Computed values

According to DFT (r2SCAN), tetragonal WMnPt2 [#123] has a reflectance (450 nm) of 58 %, a reflectance (550 nm) of 57 %, a reflectance (633 nm) of 59 % and a reflectance (650 nm) of 60 %.
At the r2SCAN shifted to the HSE06 gap level, orthorhombic Li2NiH5 [#63] shows an electronic permittivity of 22.7, a birefringence at long wavelengths of 5.756, a birefringence at 589 nm of 1.102, an onset of direct absorption at 1 per μm of 1.45 eV and a calculated onset above band gap of 0.15 eV.
At the DFT (r2SCAN) level, W0.4Ni0.3B0.1P0.2 amorphous alloy (remark: a learned potential made the glass) shows a harmonic heat capacity (500 K) of 0.241 J/(g K) and a harmonic heat capacity (600 K) of 0.245 J/(g K).
At the hybrid DFT (HSE06) level, LiTlHfF6 [P-31c] shows a calculated least direct gap of 6.86 eV, a calculated band gap with spin-orbit coupling of 6.43 eV and a calculated least direct gap with spin-orbit coupling of 6.57 eV.
According to LAK, monoclinic CoAsS3 [#12] has a density of states within about 0.2 eV of the Fermi level of 0.125 states/eV per atom.
According to hybrid DFT (HSE06), tetragonal Ag2MgSnS4(001) surface [#111] (terminated by a half layer of Ag, with 2 S beneath, from the bulk band edges) has a surface electron affinity of 4.23 eV.
At the r2SCAN+rVV10 level, orthorhombic CsTiF5 [#62] shows a density of 3.83 g/cm³, an energy above competing phases of -6 meV/atom and a cohesive energy of 5.10 eV/atom.
At the SevenNet-l3i5 (machine-learned potential) level, rhombohedral RbInS2 [#166] shows a volume of 26.0 Å³/atom. Experiment gives RbInS2 (C2/c) a volume of 29.33 Å³/atom (diffraction).
At the DFT (r2SCAN) level, Mo12NiAl3 [Pmmm] shows a unscreened plasma energy of free electrons of 2.82 eV, a least unscreened plasma energy over polarisations of 1.89 eV, a lowest plasmon of 22.42 eV, a sunlight absorbed by an opaque piece of 36 %, a daylight through a 10 nm film of 13 % and a width of hyperbolic range of 0.00 eV.
At the HSE06 + spin-orbit coupling level, chalcopyrite BeSnAs2 [I-42d] shows a undoped conductivity over relaxation time (a, 600 K) of 4.2e-05 ×10¹⁸ per Ω m s, a undoped conductivity over relaxation time (a, 900 K) of 0.0046 ×10¹⁸ per Ω m s, a undoped conductivity over relaxation time (c, 600 K) of 1.8e-05 ×10¹⁸ per Ω m s and a undoped conductivity over relaxation time (c, 900 K) of 0.0022 ×10¹⁸ per Ω m s.
At the DFT (r2SCAN) level, trigonal RbK2Tb(PO4)2 [#164] shows a volume of 15.4 Å³/atom.
At the DFT (r2SCAN) level, cubic Ta3Cr3C [#227] shows a bulk modulus of 273 GPa.